YbOCl (ytterbium oxide chloride) in P213, #198; the Hubbard-I limit (on PBEsol, with multiplets scaled to measurement); CT energy (filled bands → 4f): 3.8 eV; rare-earth valence (Hubbard-I): 3